Computed values

Compound & Symmetry & Case & Theory & Remark & Result & experiment \\
\hline
Ga$_2$SO$_9$TeH$_2$ & P2$_1$/m & - & r²SCAN+rVV10 & has imaginary modes & frequency of the most unstable phonon mode -37 1/cm; phonon cut-off frequency ν$_{max}$ 3699 1/cm; zone-center wavenumber ν$_{LO}$ of the highest longitudinal mode 3699 1/cm & - \\
Fe$_2$BaF$_8$ & C2 & - & r²SCAN+U & - & stiffness coefficient c$_{11}$ 104 GPa; stiffness coefficient c$_{12}$ 45.6 GPa; stiffness coefficient c$_{13}$ 40.8 GPa; stiffness coefficient c$_{22}$ 99.8 GPa; stiffness coefficient c$_{23}$ 45.3 GPa; stiffness coefficient c$_{33}$ 114 GPa & - \\
CePdGa$_{6}$ & P4/mmm, tetragonal & - & r2SCAN & - & ω$_p$ 4.38 eV; v$_F$,rms 6.70 ×10⁵ m/s; electrical resistivity times electron MFP 18.5 ×10⁻¹⁶ Ω m²; lowest free-carrier plasma energy 3.10 eV; Drude plasma energy (maximum over directions) 4.89 eV; ρλ product along the best axis 15.1 ×10⁻¹⁶ Ω m² & - \\
TaCuRb$_2$Se$_4$ & Fddd & missing Ta atom (v$_{\mathrm{Ta}}$) & DD-RSH-CAM & further charges may be stable & E(+2/+1) - E$_{VBM}$ 0.45 eV; E$_{CBM}$ - E(+2/+1) 3.38 eV; E(+1/0) - E$_{VBM}$ 1.83 eV; E$_{CBM}$ - E(+1/0) 2.00 eV; E(0/-1) - E$_{VBM}$ 2.03 eV; E$_{CBM}$ - E(0/-1) 1.80 eV & - \\
TiHfSr$_2$O$_6$ & P4/mmm & at 10 GPa & r2SCAN & - & E$_{onset}$ (α = 10 μm⁻¹) 3.760 eV; reflectance at 589 nm 14.96 %; n at 589 nm 2.261; extinction coefficient at 589 nm 0.000; n at 193 nm 2.262; extinction coefficient at 193 nm 0.544 & - \\
In$_3$PtLa & I4mm & +2% biaxial strain in the (001) plane & PBEsol & - & lowest optical phonon frequency at Γ (imaginary shown as negative) 28.22 1/cm & - \\
AgPS$_3$ & C2/m & - & r²SCAN + SOC & - & intrinsic conductivity per unit relaxation time (σ/τ) along the best-conducting principal axis at T = 900 K 0.0011 ×10¹⁸ per Ω m s; electrical conductivity divided by relaxation time (undoped, second-best conducting axis, 900 K) 0.00064 ×10¹⁸ per Ω m s; undoped electrical conductivity over relaxation time along the third principal axis at 900 K 0.00061 ×10¹⁸ per Ω m s & - \\
PbIBr & Pnma & thulium replacing lead, under the most favorable growth conditions for the defect & r²SCAN+rVV10 with HSE06 band edges & further charges may be stable & formation energy ΔE$_f$ with the Fermi level at the center of the bandgap 0.58 eV & - \\
NbLi$_4$KO$_5$ & P$\bar{1}$ & - & r2SCAN & - & √⟨u_a²⟩ of Nb at 298 K 0.060 Å; rms vibrational amplitude of Nb in the b direction at 298 K 0.067 Å; u$_{rms}$,∥c(Nb, 298 K) 0.070 Å; √⟨u_a²⟩ of O at 298 K 0.087 Å; rms vibrational amplitude of O in the b direction at 298 K 0.088 Å; u$_{rms}$,∥c(O, 298 K) 0.091 Å & - \\
BaRuZnGe2 & I-4m2 & - & PBEsol & - & compression modulus 62 GPa & - \\
CaCrO4 & Cmcm & - & r2SCAN & - & mean atoms-in-molecules (AIM) charge on Ca 1.67 e; mean atoms-in-molecules (AIM) charge on Cr 2.19 e; mean atoms-in-molecules (AIM) charge on O -0.96 e & - \\
Rb$_6$Cl$_5$ & C2/m & vacancy-mediated Rb self-diffusion, ion charge: 1, path: the easiest & r²SCAN+rVV10 on a learned potential's paths & - & barrier height for migration 0.55 eV & - \\
wurtzite beryllium monoxide & P6$_3$mc & O 1s core electrons, reference: IrO2, in space group 136 & r2SCAN & - & binding energy E$_B$ (E$_{VBM}$ = 0) 528.83 eV; XPS binding energy shift -1.17 eV; initial-state shift -4.17 eV; relaxation contribution to the binding energy shift 3.00 eV & - \\
antarcticite (CaCl$_2$·6H$_2$O) & - & hole carriers & r²SCAN + SOC & - & 300 K Seebeck coefficient when doped to 1e+18 carriers per cubic centimeter 698 μV K⁻¹; 300 K Seebeck coefficient when doped to 1e+19 carriers per cubic centimeter 500 μV K⁻¹; 300 K Seebeck coefficient when doped to 1e+20 carriers per cubic centimeter 304 μV K⁻¹; 300 K Seebeck coefficient when doped to 1e+21 carriers per cubic centimeter 123 μV K⁻¹ & - \\
Ca6Au5Zn & Immm & - & r2SCAN & - & calculated bandgap 0.00 eV & - \\
Gd2S3 & Pnma & - & r²SCAN and PBEsol & - & static relative permittivity 21.2 & - \\
ZnAuRhMg & F$\bar{4}$3m & - & r2SCAN & - & real part of the dielectric function at 633 nm -6.4; imaginary part of the dielectric function at 633 nm 12 & - \\
PbBiVO5 & P-1 & - & strained cells' levels (r²SCAN, without spin-orbit coupling) & - & CBM deformation potential E$_{def}$ 1.6 eV & - \\
Ru$_3$Ba$_4$O$_{10}$ & Cmce & - & r2SCAN & - & max. atomic moment 1.08 μB; magnetization 0.00 T; energy change from FM to the most stable non-FM ordering -25 meV per magnetic atom & ordered moment = 1 μB (for Ru, neutron powder diffraction) \\
RbInP$_2$O$_7$ (rubidium indium diphosphate) & P2$_1$/c & at 300 K & r2SCAN & - & grain-interior phonon thermal conductivity parallel to b at 100 nm grain size 0.75 W/(m·K) & - \\
Ba2Mn2O5 & Pbam & at 300 K & r²SCAN+U & - & lattice thermal conductivity along the a axis 5.8 W/(m·K); lattice thermal conductivity along the b axis 5.5 W/(m·K); lattice thermal conductivity κ$_l$ in the c direction 7.6 W/(m·K) & - \\
ScCaF$_5$ & C2/c & - & r²SCAN shifted to the HSE06 gap & - & n$_∞$ 1.43; electronic part of the relative permittivity (ε$_{el}$) 2.04; n at 589 nm 1.43; long-wavelength birefringence 0.040; Δn at 589 nm 0.042; Abbe number 86 & - \\
Sn$_4$CuNi & P4/mmm & - & PBEsol & - & calculated bandgap 0.00 eV & - \\
Sc5Zr3N8 & R-3m & - & r2SCAN & - & compression modulus 231 GPa & - \\